We ran GGA-PBEsol on hexagonal Li1 Nb1 O3 in P63 and found that its theoretical smallest direct gap is 3.254 eV. Measurements on Li1 Nb1 O3 (R3c) find a smallest direct gap of 3.9 eV (single crystal, 298 K, direct transition).
When tetragonal B1 Li1 O4 Sn1 in I-4 is calculated with HSE06@PBE, the theoretical smallest direct gap is 4.794 eV.
We ran HSE06@PBE on rutile-type ZrO2 and found that its theoretical smallest direct gap is 5.625 eV. When ZrO2 (monoclinic, P21/c) is measured, the smallest direct gap is 5.3 eV (electron energy loss spectroscopy).
When a sheet of GaS (two layers, turned 180°, S over a hollow) is calculated with HSE03, the theoretical smallest direct gap is 2.908 eV.
When CsK2Sb in Fm-3m is calculated with PBE0@PBE, the theoretical smallest direct gap is 2.180 eV. Measurements on it find a band gap of 1.0 eV (cubic, p-type photocathode).
When trigonal ordered AlP0.5As0.5 in P3m1 (+1.2% equibiaxial strain in (0001)) is calculated with HSE, the theoretical smallest direct gap is 2.517 eV.
When tetragonal C2 Si1 Ti1 in P-4m2 is calculated with LDA, the theoretical smallest direct gap is 0.300 eV.
When tetragonal ordered PbHf0.5Zr0.5O3 in P4mm (+1.6% biaxial strain parallel to (110), zero out-of-plane strain) is calculated with GGA-PBE, the theoretical smallest direct gap is 2.442 eV.
We ran mBJ on orthorhombic ordered Hf0.25Zr0.5Ti0.25O2 in C222 and found that its theoretical smallest direct gap is 4.012 eV.
We ran GW (G0W0@PBE) on c-BP and found that its theoretical smallest direct gap is 4.284 eV. As measured, BP (F-43m) has a smallest direct gap of 4.25 eV (film, photo- and electroreflectance).
We ran LDA on cubic Nb2 O7 Pb2 in Fd-3m (-0.8% equibiaxial strain in (001)) and found that its theoretical smallest direct gap is 1.091 eV.
We ran HSEsol on KScZr2O6 in Amm2 (at 16 GPa) and found that its theoretical smallest direct gap is 5.591 eV.